orthorhombic Sm3AlS6 (space group Cmc21, no. 36) by r²SCAN => volume 24.0 Å³/atom
orthorhombic Na2ThBr6 (space group Pnnm, no. 58) by r2SCAN+rVV10 => volume 32.9 Å³/atom
Au5Sn (space group R32) by r²SCAN => volume 18.4 Å³/atom [observed: volume 17.88 Å³/atom (diffraction)]
TiVGe2Si2 (space group F222) by optB88-vdW => volume 14.8 Å³/atom
AlBN2 (space group R3m), at 1.5 GPa by LDA => volume 8.0 Å³/atom
orthorhombic TlBa3In2O3 (space group Pmma, no. 51) by r²SCAN => volume 23.7 Å³/atom
monoclinic Mg2Hf2AsP3 (space group Pm, no. 6), at 6 gigapascals by r2SCAN+D3(BJ) => volume 17.8 Å³/atom
monoclinic Ti7Bi3 (space group C2/m, no. 12) by r²SCAN => volume 19.5 Å³/atom
LaLi5F8 (space group I-4m2) by r2SCANh+SOC => volume 10.9 Å³/atom
monoclinic Cs2ScPaTe4 (space group P2/m, no. 10) by r2SCAN+rVV10 => volume 37.4 Å³/atom
monoclinic SnSO4 (space group P21/c, no. 14) by r²SCAN => volume 15.2 Å³/atom [observed: SnSO4 (Pnma): volume 13.87 Å³/atom (diffraction)]
trigonal RaSr2O3 (space group P-3m1, no. 164) by r²SCAN => volume 19.1 Å³/atom
cubic Sc2AuCu (space group Fm-3m, no. 225) by vdW-DF-cx => volume 17.7 Å³/atom
pyrite-type ZnSe2 by r²SCAN => volume 20.9 Å³/atom
La2NbVO8 (space group I-4m2) by GGA-PBEsol => volume 15.6 Å³/atom
rhombohedral Ca2Au3Sn2 (space group R-3m, no. 166) by r²SCAN => volume 22.9 Å³/atom
tetragonal CrPt2Pd (space group P4/mmm, no. 123) by vdW-DF-cx => volume 14.4 Å³/atom
K2OsO2Br4 (space group I4/mmm) by r²SCAN => volume 27.3 Å³/atom
Nb5Al3 (space group I4/mcm) by r²SCAN => volume 17.2 Å³/atom
SbSeCl9 (space group P21/m) by r2SCAN+rVV10 => volume 26.9 Å³/atom
orthorhombic CsAuPo (space group Pmma, no. 51) by r2SCAN+rVV10 => volume 40.3 Å³/atom
orthorhombic SeO2 (space group Pmc21, no. 26), -1% (010) biaxial strain by rev-vdW-DF2 (remark: doubtful: it relaxed to a cell whose proportions differ from the given one's by over 8%) => volume 14.1 Å³/atom [observed: unstrained SeO2 (P42/mbc): volume 14.65 Å³/atom (173 K, diffraction)]
rhombohedral CAl4Cl6O (space group R3m, no. 160) by r2SCAN+D3(BJ)-ATM => volume 26.3 Å³/atom
PbFCl-type NdOCl by r2SCAN+rVV10 => volume 18.4 Å³/atom [observed: volume 18.25 Å³/atom (diffraction)]